Calculated properties

Q: What does r2SCAN meta-GGA give for Cr2HfS4 in C2/m, #12 (300 K)?
A: The frequency below which heat is carried (50%) is 50 cm-1 and the frequency below which heat is carried (90%) is 133 cm-1.

Task: estimate the r2SCAN+rVV10 result for a film of Cs2HgO2(001) on HgCdO2(11-1).
Answer: work of separation 0.311 J/m², shortest distance across 3.15 Å and interface dipole -1.78 eV

Q: What does r2SCAN meta-GGA give for CuSeO3·2H2O in P212121?
A: The mean phonon frequency (Cu) is 203 cm-1, the mean phonon frequency (H) is 1676 cm-1, the mean phonon frequency (Se) is 251 cm-1 and the mean phonon frequency (O) is 423 cm-1.

Q: What does rev-vdW-DF2 give for Hf3Ti2Se9Te in P3m1, #156 (remark: doubtful: the average over energy may be far from the value at the Fermi level itself, and can even change the other way)?
A: The density of states within about 0.4 eV of the Fermi level is 0.270 states/eV per atom.

Q: What does r2SCAN meta-GGA give for Ta3Al3C in Fd-3m, #227?
A: The mean Bader basin volume (Ta) is 15.7 Å³, the mean Bader basin volume (Al) is 14.2 Å³ and the mean Bader basin volume (C) is 11.3 Å³.

Q: What does r2SCAN meta-GGA give for the (010) surface of B3NPAs in Cm, #8 (4.4 Å thin film)?
A: The surface ionization energy is 5.41 eV.

Task: estimate the r2SCAN+rVV10 result for CeCdBr6 in C2/m, #12.
Answer: band centre from the valence band top (filled shells, Br 4p) -1.28 eV

Q: What does r2SCAN meta-GGA give for Ca2NpVO6 in P21/c, #14?
A: The hole mass (along a) is 1.4 m_e and the hole mass (along b) is 2.9 m_e.

Q: What does r2SCAN+rVV10 with HSE06 band edges give for the point defect V_C in C12H10Cl2CsN2O4 in P-1, #2 (Wyckoff position 2i (0.27, 0.86, 0.2), chemical potentials set by the decomposition products)?
A: The formation energy with Fermi level in mid gap is 1.19 eV.

Task: estimate the r2SCAN meta-GGA result for Ta4C2AsP in P-6m2, #187.
Answer: nearest neighbours (Ta–C) 2.21 Å, nearest neighbours (Ta–P) 2.57 Å and nearest neighbours (Ta–As) 2.66 Å

Q: What does r2SCAN+rVV10 give for Fm-3m NaF(100) on Pnnm CaBr2(110), fit 2?
A: The work of separation is 0.126 J/m², the shortest distance across is 3.11 Å and the interface dipole is -0.150 eV.

Q: What does r2SCAN meta-GGA give for ZnAlAsS in Pmm2, #25?
A: The bulk modulus is 73 GPa.

Task: estimate the HSE06 hybrid DFT result for CaZnSn in C2/m, #12.
Answer: density of states within about 0.2 eV of the Fermi level 0.254 states/eV per atom

Task: estimate the r2SCAN meta-GGA result for BaCuInF7 in C2/c, #15 (300 K).
Answer: cubic forces at classical thermal displacements percent of harmonic 22, four phonon percent of heat carrying phonons scattering 17 and tunnelling percent of conductivity 26

Q: What does r2SCAN meta-GGA give for AlTiTaO6 in P321?
A: The Debye mean of the sound speeds is 4.90 km/s, the highest sound speed in any direction is 8.28 km/s, the lowest sound speed in any direction is 4.03 km/s, the acoustic impedance of a polycrystal is 51.2 MRayl and the least lattice thermal conductivity at 300 K by Cahill's model is 1.48 W/(m K).

Q: What does r2SCAN+U give for NiMoO4 in Cmcm, #63?
A: The nearest neighbours (Mo–O) is 1.73 Å and the nearest neighbours (Ni–O) is 2.03 Å.

Q: What does DFT (PBEsol) give for SiC2N4 in Pn-3m, #224 (at 1 gigapascals)?
A: The static dielectric constant is 4.7.

Q: What does r2SCAN meta-GGA give for Sn0.65Zn0.23Ga0.12O1.71 glass (remark: a learned potential made the glass)?
A: The static dielectric constant is 13.9.

Task: estimate the r2SCAN + spin-orbit coupling result for holes in Ni2W(CN)8 in I4/mcm (remark: The undoped crystal's own electrons and holes change the coefficient by 10 μV/K or more up to 10¹⁸ per cm³ at 900 K, and the second set's often at heavier doping and lower temperature too. Those values hang on the gap, and on giving electrons and holes the same relaxation time. r2SCAN usually makes a gap too narrow).
Answer: Seebeck coefficient at 600 K (doping 1e+18 per cm³) 628 μV/K, Seebeck coefficient at 600 K (doping 1e+19 per cm³) 429 μV/K and Seebeck coefficient at 600 K (doping 1e+20 per cm³) 233 μV/K

Task: estimate the r2SCAN meta-GGA result for ordered Mg0.8Hg0.2S in R3m, #160.
Answer: bulk over shear modulus 3.08, longitudinal sound speed 5.11 km/s, transverse sound speed 2.43 km/s, mean sound speed 2.74 km/s, Debye temperature 285 K and minimum lattice thermal conductivity 0.68 W/(m K)

Q: What does DD-RSH-CAM give for Ca vacancy in Na2Ca3B5O8(SO4)2(OH)2Cl in C2/c (site 4e at 0 0.39 0.25)?
A: The transition level above valence band (+2/+1) is 1.40 eV, the transition level below conduction band (+2/+1) is 8.64 eV, the transition level above valence band (+1/-1) is 2.55 eV, the transition level below conduction band (+1/-1) is 7.49 eV, the transition level above valence band (-1/-2) is 3.16 eV and the transition level below conduction band (-1/-2) is 6.88 eV.

Q: What does r2SCAN meta-GGA give for BaHfGe2O7 in C2, #5 (600 K)?
A: The lattice thermal conductivity is 2.2 W/(m K), the isotopically pure lattice thermal conductivity is 2.2 W/(m K), the lattice thermal conductivity in 100 nm grains is 1.9 W/(m K), the lattice thermal diffusivity is 0.83 mm²/s, the isochoric heat capacity is 2.64 MJ/(m³ K) and the heat capacity weighted anharmonic linewidth percent of frequency is 4.2.

Q: What does r2SCAN meta-GGA give for Ni4SiB in Pnma?
A: The interband ε2 (0.5 eV) is 48, the interband ε2 (0.75 eV) is 33, the interband ε2 (1 eV) is 24, the interband ε2 (1.25 eV) is 20, the interband ε2 (1.5 eV) is 21 and the interband ε2 (2 eV) is 18.

Q: What does r2SCAN with HSE06 band edges give for the point defect Be_B in Ba2BN2F in Pnma, #62?
A: The zero phonon line (electron capture at charge 0) is 2.68 eV, the relaxation energy (electron capture at charge 0) is 0.61 eV, the mean phonon energy (electron capture at charge 0) is 48 meV, the lower bound on the Huang Rhys factor (electron capture at charge 0) is 12.6, the classical barrier to nonradiative capture (electron capture at charge 0) is 1.75 eV and the emission peak if radiative (electron capture at charge 0) is 2.07 eV.

Q: What does r2SCAN+D3(BJ) give for Ga2NP in Cm, #8?
A: The density of states within about 0.4 eV of the Fermi level is 0.061 states/eV per atom and the highest zone-centre vibration of the computed cell is 584.8 cm⁻¹.

Q: What does r2SCAN meta-GGA give for the (12-32) surface of Mg3OsO6 in R-3, #148?
A: The surface energy is 1.25 J/m2.

Q: What does r2SCAN meta-GGA give for LiPbP3O9 in P-1, #2?
A: The electronic permittivity is 2.89, the ionic permittivity is 7.68, the refractive index is 1.70, the birefringence is 0.031, the reflectance below the gap is 0.067 and the electronic polarisability is 16.4 Å³ per formula unit.

Q: What does r2SCAN+rVV10 give for the interface between V(110) and ζ-Fe2N-structured V2C(111)?
A: The work of separation is 5.02 J/m², the work of adhesion (at most twice the metal's surface energy) is 5.02 J/m², the contact angle is 44 degrees and the spacing is 1.27 Å.

Q: What does PET-OMat-S (machine-learned potential) give for LaIrGa5 in P4/mmm, #123?
A: The bulk modulus is 80 GPa.

As measured, Tb2Cu(SO4)2(TeO3)2 (P-1) has a volume of 13.54 Å³/atom (298 K, diffraction).
Q: What does r2SCAN meta-GGA give for Tb2Cu(SO4)2(TeO3)2 in P-1, #2?
A: The volume is 13.4 Å³/atom.

Task: estimate the WC result for BaCaCoWO6 in F-43m, #216.
Answer: volume 12.4 Å³/atom

Q: What does r2SCAN meta-GGA give for SrAg4Al6 in P-6m2, #187?
A: The mean Bader charge (Sr) is 1.37 e, the mean Bader charge (Ag) is -1.86 e and the mean Bader charge (Al) is 1.01 e.